Calculated properties

Q: What does r²SCAN give for NaZn(CO$_{3}$)(OH) (space group Pc) (300 K)?
A: The 90% thermal conductivity accumulation frequency is 191 cm-1.

Task: estimate the r2SCAN+U and PBEsol+U result for A-phase vanadium(IV) oxide (space group P4/ncc).
Answer: centre of the most intense infrared absorption band 516 cm-1, I$_{IR}$ of the strongest band 1200 km/mol, total IR intensity 3415 km/mol and max. polar LO freq. 919 cm-1

Q: What does r²SCAN give for NaCuPO4 (space group P212121) (at 300 K)?
A: The lattice component of thermal conductivity (κ$_{l}$) is 1.6 W/m·K, the isotopically pure κ$_{ph}$ is 1.7 W/m·K, the κ$_{lat}$ (grain size 100 nm) is 1.5 W/m·K, the lattice thermal diffusivity (D$_{lat}$) is 0.67 mm²/s, the C$_{V}$/V is 2.46 MJ/(m³ K) and the heat-capacity-weighted anharmonic linewidth (% of frequency) is 4.2.

Q: What does HSE06+D3(BJ) give for Hf3SSe3Te2 (space group Cm)?
A: The calculated direct band gap is 0.714 eV.

Q: What does r2SCAN + spin-orbit coupling give for C$_{12}$H$_{40}$As$_{2}$Mn$_{3}$N$_{8}$S$_{8}$ (space group P$\bar{1}$)?
A: The magnetic anisotropy constant K is 0.026 MJ/m³ and the E$_{MCA}$ is 0.042 meV per magnetic atom.

Task: estimate the r²SCAN result for Hf$_{3}$InP (space group Cmcm).
Answer: shortest Hf–P distance 2.48 Å and shortest Hf–In distance 2.98 Å

Task: estimate the r²SCAN result for Sr$_{2}$MnZrS$_{5}$ (space group Cmc2$_{1}$) (300 K).
Answer: grain-interior phonon thermal conductivity parallel to a at 100 nm grain size 2.1 W/m·K, lattice thermal conductivity along the b axis within a single 100 nm grain 0.76 W/m·K and κ$_{L}$ ∥ c (within one 100 nm grain) 0.65 W/m·K

Task: estimate the r²SCAN result for BaRh$_{4}$As$_{12}$ (space group Im$\bar{3}$).
Answer: plasma energy 2.28 eV, square root of the mean-square Fermi velocity 2.88 ×10⁵ m/s and ρλ 30.1 ×10⁻¹⁶ Ω m²

Task: estimate the r²SCAN result for Zr$_{2}$PdPtCu$_{2}$Al$_{2}$ (space group P$\bar{4}$m2).
Answer: Fermi-level density of states 0.37 per eV per atom

Task: estimate the r2SCAN+rVV10 result for glassy Ta$_{2}$O$_{5}$-Bi$_{2}$O$_{3}$-TiO$_{2}$-Nb$_{2}$O$_{5}$ (molar ratio 44.6:26.8:21.4:7.1) (remark: a learned potential made the glass).
Answer: Cahill-Pohl minimum thermal conductivity at 300 K 0.65 W/m·K, κ$_{min}$ (Cahill-Pohl, high-T limit) 0.69 W/m·K, longitudinal sound velocity v$_{l}$ 3.50 km s⁻¹ and transverse elastic wave velocity 1.91 km s⁻¹

Q: What does Tersoff (force field) give for hexagonal-diamond Ge (space group P63/mmc) (+1.2% biaxial strain in the (11-20) plane) (remark: without LO-TO splitting)?
A: The ω$_{max}$(Γ) is 327 cm-1.
In experiments on unstrained Ge (4-layer polytype, P63/mmc), the highest zone-centre phonon is 299 cm⁻¹ (powder, Raman).

Q: What does SevenNet-l3i5 (machine-learned potential) give for ZrNbTiN$_{3}$ (space group P$\bar{3}$m1)?
A: The K$_{0}$ is 270 GPa.

Task: estimate the r²SCAN result for MgAg$_{4}$Zn$_{3}$ (space group Pmm2).
Answer: Ag 4d orbital occupancy per atom 9.9, centre of gravity of the occupied Ag 4d states with respect to the Fermi energy -5.23 eV, Zn 3d orbital occupancy per atom 10 and centre of gravity of the occupied Zn 3d states with respect to the Fermi energy -7.77 eV

Q: What does r2SCAN+rVV10 give for MoTeS/SnSe$_{2}$ bilayer?
A: The areal binding energy is 15.30 meV/Å^2, the interlayer distance is 3.343 Å and the interface dipole barrier is 0.057 eV.

Task: estimate the r²SCAN result for yttrium triformate (space group R3m).
Answer: ion-clamped dielectric constant 2.96, ε$_{ionic}$ 4.38, n 1.72, birefringence δ 0.012, reflectance in the transparent region below the gap 0.070 and electronic dipole polarizability 11.6 Å³ per formula unit

Task: estimate the r²SCAN result for PdPtCuAl (space group Pmmm) (remark: metallic, and in good metals electrons carry most of the heat).
Answer: K/G 2.33, longitudinal sound velocity 5.10 km s⁻¹, speed of sound (transverse waves) 2.66 km s⁻¹, mean sound velocity v$_{m}$ 2.98 km s⁻¹, Debye temperature 371 K and κ$_{ph}$,min 1.0 W/m·K

Q: What does r²SCAN give for the Si$_{0.5}$Ge$_{0.5}$/Si(110) heterojunction with Li incorporated interstitially at the interface (1.19×10¹⁴ cm⁻²) (remark: the alloy is an ordered stand-in)?
A: The energy of an interstitial in bulk Si relative to the main interface site is 0.08 eV, the ΔE (main interface site → interfacial interstitial site) is 0.00 eV and the energy change on moving from the main interface site to an interstitial site in the interior of Si$_{0.5}$Ge$_{0.5}$ is -0.01 eV.

Q: What does HSE06 give for an indium atom occupying a gallium lattice site (In$_{Ga}$) (site 1 of 3) in Ga$_{7}$Te$_{10}$ (space group R32) (1 out of 14)?
A: The calculated largest energy gap near the Fermi level is 1.629 eV and the calculated gap between the highest occupied and lowest unoccupied levels is 1.629 eV.

Task: estimate the r2SCAN with HSE06 band edges result for interstitial barium (Ba$_{i}$) in NaBaP$_{3}$O$_{9}$ (space group P2$_{1}$2$_{1}$2$_{1}$) (growth conditions most conducive to defect formation) (remark: further charges may be stable).
Answer: defect formation energy at the valence band maximum (q = +2) -5.24 eV

Task: estimate the r2SCAN+U result for BaCaCo$_{2}$Fe$_{2}$O$_{7}$ (space group P1).
Answer: Ba 5p orbital occupancy per atom 5.9, DOS-weighted average of E − E$_{VBM}$ over occupied Ba 5p states -12.25 eV, Co 3d orbital occupancy per atom 7.2, DOS-weighted average of E − E$_{VBM}$ over occupied Co 3d states -2.86 eV, Fe 3d orbital occupancy per atom 5.8 and DOS-weighted average of E − E$_{VBM}$ over occupied Fe 3d states -6.16 eV

Q: What does r²SCAN give for monocalcium silicate (space group C2/c)?
A: The mean atoms-in-molecules (AIM) basin volume for Ca is 11.8 Å^3, the mean atoms-in-molecules (AIM) basin volume for Si is 2.9 Å^3 and the mean atoms-in-molecules (AIM) basin volume for O is 15.9 Å^3.

Task: estimate the r²SCAN result for Ta$_{2}$Nb$_{5}$Pd$_{2}$ (space group P$\bar{1}$).
Answer: mean atoms-in-molecules (AIM) basin volume for Ta 17.5 Å^3, mean atoms-in-molecules (AIM) basin volume for Nb 16.4 Å^3 and mean atoms-in-molecules (AIM) basin volume for Pd 18.9 Å^3

Task: estimate the r2SCAN + spin-orbit coupling result for conduction-band electrons in tetragonal strontium titanium trioxide (space group I4/mcm).
Answer: S at carrier concentration 1e+18 cm⁻³ and T = 900 K -762 uV/K, S at carrier concentration 1e+19 cm⁻³ and T = 900 K -563 uV/K, S at carrier concentration 1e+20 cm⁻³ and T = 900 K -366 uV/K and S at carrier concentration 1e+21 cm⁻³ and T = 900 K -177 uV/K

Task: estimate the BLYP result for BaSr3Ag4Sb4 (space group C2/m).
Answer: cell volume per atom 32.1 Å³ per atom

Task: estimate the r²SCAN result for Ag$_{7}$As (space group Fm$\bar{3}$m).
Answer: ΔH$_{f}$ 0.07 eV per atom

Q: What does r2SCAN+U give for Fe(SeO$_{3}$)F (space group P2$_{1}$/c)?
A: The F 2p orbital occupancy per atom is 5.7 and the DOS-weighted average of E − E$_{VBM}$ over occupied F 2p states is -3.30 eV.

Q: What does r²SCAN give for K2B12H12 (space group Fm-3)?
A: The elastic shear modulus is 5.9 GPa, the Young's modulus is 15.3 GPa, the ν is 0.31, the D$_{calc}$ is 1.24 g/cm^3, the bulk modulus (K) is 13.2 GPa and the universal anisotropy index (5G_V/G$_{R}$ + K$_{V}$/K$_{R}$ − 6) is 0.12.

Task: estimate the PBEsol result for K2TaCl6 (space group Fm-3m).
Answer: cell volume per atom 25.7 Å³ per atom
Measurements on K2TaCl6 (Fm-3m) find a volume of 27.72 Å³/atom (293 K, diffraction).

Q: What does r2SCAN+U give for Ca2FeTaO6 (space group P21/c)?
A: The net magnetization is 0.00 μB/atom.

Task: estimate the HSE06 result for Pb$_{2}$Sn$_{2}$SeTe$_{3}$ (space group R3m) (remark: without LO-TO splitting).
Answer: ω$_{max}$(Γ) 142 cm-1

Task: estimate the r2SCAN+U+rVV10 result for CsCrGe2Cl8 (space group P-3).
Answer: Cr local moment 2.72 Bohr magnetons

Task: estimate the r²SCAN result for KBi(CO$_{3}$)$_{2}$ (space group C2/c).
Answer: distance to the convex hull 0.0 meV per atom, cohesive energy 5.14 eV per atom, D$_{calc}$ 4.39 g/cm^3 and energy of formation including the spin-orbit interaction -1.542 eV per atom